Computed values

crystal; symmetry; system; method; remark; result; experiment
rhombohedral AlBN2; No. 160; at 6 GPa; DFT-LDA; -; theoretical band gap 2.90 eV; -
trigonal Sn3Ge3Se5Te; No. 156; -; SCAN+rVV10; -; formation energy -0.25 eV/atom; -
monoclinic WP2; No. 12; Bi_W defect, site fraction 1/12; MS1; doubtful: it includes the strain energy of another functional's geometry; substitution energy 5.40 eV; -
cubic InCu4Y; No. 216; -; r2SCAN + spin-orbit coupling; The undoped crystal's own electrons and holes change the coefficient by 10 μV/K or more up to 10²⁰ per cm³ at 300 K, up to 10²¹ at 600 K and up to 10²¹ at 900 K, and the second set's often at heavier doping and lower temperature too. Those values hang on the overlap, and on giving electrons and holes the same relaxation time. r2SCAN can close a real gap. HSE06 gives these bands no gap; "undoped conductivity over relaxation time (300 K) 17 ×10¹⁸ per Ω m s; undoped conductivity over relaxation time (600 K) 23 ×10¹⁸ per Ω m s; undoped conductivity over relaxation time (900 K) 32 ×10¹⁸ per Ω m s"; -
monoclinic VTi3Li2N6; No. 6; double counting: following, bands: pbesol, kelvin: 600; PBEsol+DMFT at 600 K, paramagnetic; -; "paramagnet's gap by DMFT 0.0 eV; mass enhancement by DMFT 1.23; electronic heat capacity coefficient γ by DMFT, per formula unit 3.4 mJ/(mol K²); paramagnet's largest lasting local moment along one axis by DMFT 0.19 μB; largest instantaneous local moment along one axis by DMFT 1.62 μB"; -
Rb2NiNp3O12; R-3m; -; r²SCAN; -; magnetisation 0.11 T; -
hexagonal Sn4Cu8Ca3; No. 186; -; r²SCAN; -; "shear modulus 36 GPa; Young's modulus 93 GPa"; -
AgBi3O2(PO4)2; P1; F on O's site, site 1a at 0.82 0.35 0.01; r2SCAN with HSE06 band edges; -; emission width at 300 K (hole capture at charge 0) 0.68 eV; -
monoclinic W2InCuO8; No. 15; V_O defect, Wyckoff position 8f (0.13, 0.32, 0.1), at the chemical potential limit most favorable to the defect; r2SCAN with HSE06 band edges; further charges may be stable; "formation energy with Fermi level at valence band top (charge +2) 2.00 eV; formation energy with Fermi level at valence band top (charge +1) 2.59 eV; formation energy with Fermi level at valence band top (charge 0) 2.96 eV"; -
BiCuNi2O6; Pnnm; -; r2SCAN+U+rVV10; -; "largest atomic moment 1.68 μB; magnetisation 0.00 T; lead of parallel spins over the best other order -23 meV per magnetic atom"; -
PrZn2; Imma; -; r²SCAN; -; "elastic constant (C44) 19.9 GPa; elastic constant (C55) 34.8 GPa; elastic constant (C66) 18.4 GPa"; -
orthorhombic NbYO4; No. 65; -; RPA@r2SCAN; -; formation energy -3.22 eV/atom; -
Ba2Pd3; R-3m; -; GGA-PBEsol; -; formation energy -0.39 eV/atom; -
V3Ga2N2; P-6m2; (20-21) surface; r²SCAN; -; surface energy 1.44 J/m2; -
orthorhombic V4O9; No. 62; -; HSE; doubtful: the cell isn't fully relaxed; volume 11.9 Å³/atom; volume = 11.76 Å³/atom (diffraction)
orthorhombic NpY2CeO8; No. 47; -; r²SCAN; -; "sizes of spin moments (with spin-orbit coupling, Np) 1.00 μB; net spin moment (with spin-orbit coupling) 0.96 μB per formula unit"; -